Computed values

R-phase FeBiO3; r2SCAN+U (remark: without LO-TO splitting); top optical phonon 654 cm⁻¹ [lab value: highest zone-centre phonon 525 cm⁻¹ (rhombohedral R3c, bulk sample, E mode, Raman spectroscopy)]
Ge3As2Te6 (R-3m, rhombohedral); r2SCAN+rVV10 (remark: has imaginary modes; without LO-TO splitting); top optical phonon 191 cm⁻¹
Ba2NbWO6 (Fm-3m); r2SCAN+U (remark: without LO-TO splitting); top optical phonon 728 cm⁻¹
CsC3N3Se3 (C2/c, monoclinic); r2SCAN+rVV10 (remark: without LO-TO splitting); top optical phonon 2193 cm⁻¹
AgCaP (Pnma, orthorhombic); r2SCAN (remark: without LO-TO splitting); top optical phonon 269 cm⁻¹
CoNi2TeO6 (R3, rhombohedral); r2SCAN+U (remark: without LO-TO splitting); top optical phonon 674 cm⁻¹
Cr2FeGa (F-43m); PBEsol (remark: doubtful; without LO-TO splitting); top optical phonon 295 cm⁻¹
alpha-cristobalite AlPO4; r2SCAN (remark: without LO-TO splitting); top optical phonon 1227 cm⁻¹
MoTi3CN3 (Pmm2, orthorhombic); PBEsol (remark: without LO-TO splitting); top optical phonon 685 cm⁻¹
HgAg2SiTeS3 (Cm, monoclinic); r2SCAN+rVV10 (remark: without LO-TO splitting); top optical phonon 512 cm⁻¹
SnLi2SiS4 (Cm, monoclinic); r2SCANh (remark: without LO-TO splitting); top optical phonon 518 cm⁻¹
Li7O2Cl3 (I4/mmm, tetragonal); r2SCAN (remark: without LO-TO splitting); top optical phonon 610 cm⁻¹
CdK2SiTe4 (I-42m, tetragonal), [110], [001] shear strain component = +3.6%; PBEsol (remark: without LO-TO splitting); top optical phonon 336 cm⁻¹
NbAlO4 (F-43m, cubic), in the GaNbO4 lattice; HSE06 (remark: without LO-TO splitting); top optical phonon 983 cm⁻¹
Rh2O3(II)-type Fe2O3 (Pbcn); r2SCAN+U (remark: without LO-TO splitting); top optical phonon 663 cm⁻¹ [lab value: Fe2O3 (corundum-type alpha, R-3c): highest zone-centre phonon 614 cm⁻¹ (powder, Raman)]
Hg2SiSeS3 (P1, triclinic); r2SCAN (remark: without LO-TO splitting); top optical phonon 505 cm⁻¹
Ga4BAs3Sb2 (R3m); r2SCAN (remark: without LO-TO splitting); top optical phonon 606 cm⁻¹
Pt6YSb (P4/mmm, tetragonal); MACE-MPA-0 (machine-learned potential) (remark: without LO-TO splitting); top optical phonon 202 cm⁻¹
Bi2EuO4Cl (P4/mmm, tetragonal); r2SCAN (remark: without LO-TO splitting); top optical phonon 529 cm⁻¹
TiNa2Se3 (Imm2, orthorhombic); MACE-MPA-0 (machine-learned potential) (remark: without LO-TO splitting); top optical phonon 343 cm⁻¹
Pt3Mg2O8 (R-3m, rhombohedral); r2SCAN (remark: without LO-TO splitting); top optical phonon 630 cm⁻¹
GaNbHfC (Pm, monoclinic); PET-MAD-S 1.6 (machine-learned potential) (remark: without LO-TO splitting); top optical phonon 618 cm⁻¹
CuAgF6 (P312, trigonal); r2SCAN (remark: without LO-TO splitting); top optical phonon 489 cm⁻¹
Ga4NPSb2 (R3m); PET-MAD-S 1.6 (machine-learned potential) (remark: without LO-TO splitting); top optical phonon 594 cm⁻¹
VAs2 (P6422, hexagonal); HSE06 (remark: without LO-TO splitting); top optical phonon 218 cm⁻¹
YbSe (Pm-3m, cubic), in the PuSe lattice; SevenNet-l3i5 (machine-learned potential) (remark: without LO-TO splitting); top optical phonon 84 cm⁻¹
BaCaMgSb2 (Cmc21); r2SCAN+rVV10 (remark: without LO-TO splitting); top optical phonon 262 cm⁻¹
GaAuS2 (R-3m, rhombohedral); r2SCAN (remark: without LO-TO splitting); top optical phonon 441 cm⁻¹
Al7GaO12 (R-3, rhombohedral); r2SCAN (remark: without LO-TO splitting); top optical phonon 802 cm⁻¹
PbAg2Br4 (C2/m, monoclinic); r2SCAN (remark: doubtful: it relaxed to a cell whose proportions differ from the given one's by over 8%; without LO-TO splitting); top optical phonon 153 cm⁻¹
Cd5HgO6 (C2/m, monoclinic); r2SCAN (remark: without LO-TO splitting); top optical phonon 439 cm⁻¹
BiMgSr2Sb (Cmc21, orthorhombic); r2SCAN+rVV10 (remark: without LO-TO splitting); top optical phonon 251 cm⁻¹